Calculations on LaAu3In4 (space group P4/mmm, No. 123) with DFT-r2SCAN yield an electron-phonon interaction constant λel-ph of 0.57, a percentage of the electron-phonon coupling constant λ from the three lowest branches of 32 %, a superconducting critical temperature Tc of 0.88 K, a Tc^aniso of 0.91 K, a superconducting transition temperature from the McMillan formula of 1.0 K and a critical temperature Tc estimated with the Allen–Dynes equation of 1.0 K.

With DFT-r2SCAN, we obtain for CaNiCu2 (space group R-3m) an electron-phonon interaction constant λel-ph of 0.21, a percentage of the electron-phonon coupling constant λ from the three lowest branches of 29 %, a superconducting critical temperature Tc of 0.00 K, a Tc^aniso of 0.00 K, a phonon-enhanced Sommerfeld coefficient of 4.7 mJ/(K² mol of formula units) and a Fermi-level density of states g(EF) summed over spin of 0.41 per eV per atom.

Calculations on Co2Al9 (space group P2_1/c, No. 14) with DFT-r2SCAN yield an electron-phonon interaction constant λel-ph of 0.27, a percentage of the electron-phonon coupling constant λ from the three lowest branches of 8 %, a superconducting critical temperature Tc of 0.00 K, a Tc^aniso of 0.00 K, a phonon-enhanced Sommerfeld coefficient of 8.1 mJ/(K² mol of formula units) and a Fermi-level density of states g(EF) summed over spin of 0.25 per eV per atom.

With DFT-r2SCAN, we obtain for CaPd5As2 (space group Immm, No. 71) an electron-phonon interaction constant λel-ph of 0.90, a percentage of the electron-phonon coupling constant λ from the three lowest branches of 31 %, a superconducting critical temperature Tc of 5.6 K, a Tc^aniso of 6.4 K, a superconducting transition temperature from the McMillan formula of 5.9 K and a critical temperature Tc estimated with the Allen–Dynes equation of 6.2 K.

With DFT-r2SCAN, we obtain for YZr4N4 (space group I4/m, No. 87) an electron-phonon interaction constant λel-ph of 0.56, a percentage of the electron-phonon coupling constant λ from the three lowest branches of 11 %, a superconducting critical temperature Tc of 4.0 K, a Tc^aniso of 5.8 K, a superconducting transition temperature from the McMillan formula of 4.6 K and a critical temperature Tc estimated with the Allen–Dynes equation of 4.7 K.

With DFT-r2SCAN, we obtain for ZrTi7N8 (space group Fm-3m) an electron-phonon interaction constant λel-ph of 0.81, a percentage of the electron-phonon coupling constant λ from the three lowest branches of 16 %, a superconducting critical temperature Tc of 13 K, a Tc^aniso of 14 K, a superconducting transition temperature from the McMillan formula of 14 K and a critical temperature Tc estimated with the Allen–Dynes equation of 15 K.

With DFT-r2SCAN, we obtain for PrNi2B2C (space group I4/mmm, No. 139) an electron-phonon interaction constant λel-ph of 0.35, a percentage of the electron-phonon coupling constant λ from the three lowest branches of 29 %, a superconducting Tc without 4f moments of 0.14 K, a superconducting transition temperature from an anisotropic calculation without 4f moments of 0.45 K, a McMillan superconducting critical temperature in the absence of 4f moments of 0.16 K and a critical temperature Tc from the Allen–Dynes formula with the 4f electrons treated as nonmagnetic of 0.16 K.

With DFT-r2SCAN, we obtain for Y3HfN4 (space group Cmmm) an electron-phonon interaction constant λel-ph of 0.33, a percentage of the electron-phonon coupling constant λ from the three lowest branches of 14 %, a superconducting critical temperature Tc of 0.10 K, a Tc^aniso of 0.36 K, a superconducting transition temperature from the McMillan formula of 0.12 K and a critical temperature Tc estimated with the Allen–Dynes equation of 0.12 K.

Calculations on CaLaSn2 (space group Amm2, No. 38) with PBEsol + spin-orbit coupling yield an electron-phonon interaction constant λel-ph of 0.37, a percentage of the electron-phonon coupling constant λ from the three lowest branches of 32 %, a superconducting critical temperature Tc of 0.12 K, a Tc^aniso of 0.15 K, a superconducting transition temperature from the McMillan formula of 0.14 K and a critical temperature Tc estimated with the Allen–Dynes equation of 0.14 K.

With DFT-r2SCAN, we obtain for Sc2TiN3 (space group I4/mmm, No. 139) an electron-phonon interaction constant λel-ph of 0.44, a percentage of the electron-phonon coupling constant λ from the three lowest branches of 43 %, a superconducting critical temperature Tc of 1.3 K, a Tc^aniso of 11 K, a superconducting transition temperature from the McMillan formula of 1.5 K and a critical temperature Tc estimated with the Allen–Dynes equation of 1.5 K.

Calculations on Sc3RuPt2Ga3 (space group P-62m, No. 189) with PBEsol + spin-orbit coupling yield an electron-phonon interaction constant λel-ph of 0.51, a percentage of the electron-phonon coupling constant λ from the three lowest branches of 27 %, a superconducting critical temperature Tc of 1.1 K, a Tc^aniso of 1.2 K, a superconducting transition temperature from the McMillan formula of 1.3 K and a critical temperature Tc estimated with the Allen–Dynes equation of 1.4 K.

With DFT-r2SCAN, we obtain for Ca2InN (space group Cmcm) an electron-phonon interaction constant λel-ph of 0.86, a percentage of the electron-phonon coupling constant λ from the three lowest branches of 79 %, a superconducting critical temperature Tc of 2.9 K, a Tc^aniso of 3.9 K, a superconducting transition temperature from the McMillan formula of 3.1 K and a critical temperature Tc estimated with the Allen–Dynes equation of 3.3 K. When it is measured, the superconducting temperature is 0.6 K (from the heat capacity's jump, on a polycrystal).